Simulation summary

We ran r2SCAN+rVV10 shifted to the HSE06 gap on Li₃BiBr₆ (C2) and found that its 589 nm index of refraction with vibration direction nearly normal to (001) is 2.13, its principal refractive index at 589 nm (4° from a) is 2.17 and its n (E ∥ b, λ = 589 nm) is 2.19.
When Pnma Cr3C2(100) on R3m InSe(0001) is calculated with r2SCAN+rVV10 with HSE06 band edges (remark: this method failed a lab check: a barrier's change between two metals on one substrate), the electron injection barrier is 0.52 eV and the hole injection barrier is 0.60 eV.
We ran HSE06 + spin-orbit coupling on hole carriers in tetragonal Sr₂MgWO₆ and found that its S at carrier concentration 1e+18 cm⁻³ and T = 900 K is 844 μV K⁻¹, its S at carrier concentration 1e+19 cm⁻³ and T = 900 K is 646 μV K⁻¹, its S at carrier concentration 1e+20 cm⁻³ and T = 900 K is 448 μV K⁻¹ and its S at carrier concentration 1e+21 cm⁻³ and T = 900 K is 250 μV K⁻¹.
We ran HSE06 + spin-orbit coupling on Hg₀.₄₃₇₅Zn₀.₅₆₂₅S₀.₆₂₅Se₀.₀₆₂₅Te₀.₃₁₂₅/Hg₀.₀₆₂₅Mg₀.₉₃₇₅S₀.₆₈₇₅Te₀.₃₁₂₅, (001) orientation, at the in-plane lattice constant of InP and found that its electron barrier from the first layer into the second layer is 1.037 eV, its hole barrier from the first layer into the second layer is 0.482 eV, its calculated band gap of the first layer is 1.020 eV and its calculated band gap of the second layer is 2.539 eV.
We ran r2SCAN+rVV10 on BiSbF₈ (P2₁/m) and found that its Sb 5p PDOS per atom integrated over occupied states is 0.8, its VBM-referenced center of mass of the occupied Sb 5p partial DOS is -5.05 eV, its F 2p PDOS per atom integrated over occupied states is 5.6 and its VBM-referenced center of mass of the occupied F 2p partial DOS is -2.76 eV.
When hexagonal TlNiF₃ (P6₃/mmc) is calculated with r2SCAN+U, the calculated minimum direct band gap is 4.18 eV and the calculated E_g (with SOC) is 4.12 eV.
When Cs₂Sc₂TiS₆ (C2/m) is calculated with r2SCAN+rVV10, the mean Bader charge on cesium atoms is 0.81 e, the mean Bader charge on scandium atoms is 1.87 e, the mean Bader charge on titanium atoms is 1.93 e and the mean Bader charge on sulfur atoms is -1.22 e.
We ran r2SCAN+rVV10 on Rb(O₂)F₂ (P1̄) and found that its effective mass of holes in the [111] direction is 3.6 m₀.
When As₃AlN₄ (R3m) is calculated with MACE-MPA-0 (machine-learned potential), the lowest zone-center optical phonon frequency (negative if imaginary) is -28.05 cm-1.
We ran HSE06 + spin-orbit coupling on cubic inverse perovskite Ca₃GeO and found that its n_i(300 K) is 7.4e+14 per cm³, its n_i(600 K) is 1.8e+17 per cm³ and its n_i(900 K) is 1.7e+18 per cm³.
When IrPt3Zn4 (P4/mmm) is calculated with r2SCAN, the reflectance at 450 nm is 51 %, the reflectance at 550 nm is 57 %, the reflectance at 633 nm is 63 % and the reflectance at 650 nm is 63 %.
We ran PET-OMat-S (machine-learned potential) on Hf₂IrNi₃ (R3̄m) (remark: without LO-TO splitting) and found that its highest optical phonon frequency at Γ is 341 cm-1.
We ran r2SCAN on Sc5ZrNi6 (Cmmm) and found that its Sc 3d partial density of states at the Fermi level per eV per Sc atom is 0.53, its Zr 4d partial density of states at the Fermi level per eV per Zr atom is 0.81 and its Ni 3d partial density of states at the Fermi level per eV per Ni atom is 0.47.
When W replacing In adjacent to Zn on the Ga site in InGaZnO₄ (P2/m) (atomically ordered alloy) is calculated with PBE0, the charge-state transition level (1+/2+) referenced to the VBM is 2.73 eV and the charge-state transition level (0/1+) referenced to the VBM is 3.28 eV.
When Hf6CrSn2 (P-62m) is calculated with PBEsol, the V/N is 20.3 Å3/atom.
When NiCr₅S₈ (P2/m) is calculated with r2SCAN, the K_0 is 82 GPa.
When Nb₃Ni₂ (I4/mmm) is calculated with r2SCAN, the principal component of the electric field gradient at the nickel site is -2.38 ×10²¹ V/m², the asymmetry parameter η of the Ni EFG tensor is 0.00, the magnitude of the Ni quadrupole coupling constant is 9.32 MHz and the frequency of the uppermost Ni NQR line is 4.66 MHz.
We ran HSE06 on Mg₃ZnS₄ (Pmn2₁) and found that its calculated band gap is 4.25 eV.
We ran r2SCAN with HSE06 band edges on P replacing C in Al₆C₃N₂ (R3̄m) (6c site at fractional coordinates (0, 0, 0.13), growth optimized for forming this defect) (remark: further charges may be stable) and found that its formation energy ΔE_f with the Fermi level at the center of the bandgap is 1.70 eV.
When Ti₃NbAl₃ (P6₃/m) is calculated with r2SCAN, the product of resistivity and electron mean free path along the least favourable axis is 35.0 ×10⁻¹⁶ Ω m².
When Sc₃Ag₂Al (Cmmm) is calculated with r2SCAN, the shear modulus G is 37.1 GPa, the tensile modulus is 97.3 GPa, the Poisson ratio is 0.31, the ρ is 5.27 g/cm³, the bulk modulus B is 86.5 GPa and the universal elastic anisotropy (A_U) is 2.0.
When U₃ReO₁₂ (Im3̄m) ((110)-plane biaxial strain: +2.25%) is calculated with PBEsol (remark: doubtful), the average DOS within approximately ±0.4 eV of the Fermi level is 0.938 states/eV per atom and the spin polarization near the Fermi level is 10.28 %.
We ran r2SCAN on KNbO₃ (P4mm) and found that its calculated max. energy gap near E_F is 1.980 eV and its calculated gap between the highest occupied and lowest unoccupied levels is 1.980 eV.
We ran r2SCAN+rVV10 on Na2NbI6 (R-3) and found that its E_f is -0.94 eV/atom.
When Pr₉Ga₄ (I4/m) is calculated with r2SCAN, the E_f is -0.43 eV/atom.
We ran r2SCAN on KBePO₄ (Pna2₁) (at a temperature of 300 K) and found that its phonon frequency below which 90% of the heat is carried is 554 cm-1.
As measured, CuCl (F-43m) has a highest zone-centre phonon of 166 cm⁻¹ (4.2 K, inelastic neutron scattering). When gamma-CuCl is calculated with revPBE+D3 (remark: without LO-TO splitting), the highest optical phonon frequency at Γ is 170 cm-1.
We ran r2SCAN+rVV10 on Ba4O3 (R-3m) and found that its E_exf is 68.2 meV/Å^2 and its exfoliation energy excluding the vdW contribution is 59.57 meV/Å^2.
We ran r2SCAN+rVV10 on Ca2SbAt (R-3m) and found that its magnitude of the Sb quadrupole coupling constant is 59.0 MHz, its frequency of the uppermost Sb NQR line is 17.7 MHz, its principal component of the electric field gradient at the astatine site is -4.14 ×10²¹ V/m² and its asymmetry parameter η of the At EFG tensor is 0.00.
We ran HSE06+BSE on Ca₆SbP₅ (P31m) and found that its lowest direct exciton binding energy is 0.259 eV.
When the (101̄1) facet of CaMg₂Bi₂ (P3̄m1) is calculated with r2SCAN, the valence band maximum below the vacuum level is 3.95 eV.
We ran r2SCAN shifted to the HSE06 gap on CeNF (P4/nmm) and found that its calculated absorption onset energy minus bandgap is 0.07 eV, its lowest photon energy with direct absorption coefficient α_dir ≥ 10 μm⁻¹ is 2.66 eV, its α at 589 nm (direct transitions only) is 0.00 per μm and its photovoltaic efficiency limit of a 0.5 μm film from direct optical transitions is 11.0 %.